SrMgP2O7 [P21]; PBEsol ΔSCF, scaled to measurement; Ce³⁺ 4f→5d_1 excitation energy: 4.41 eV; Ce³⁺ 5d → 4f emission band position: 4.14 eV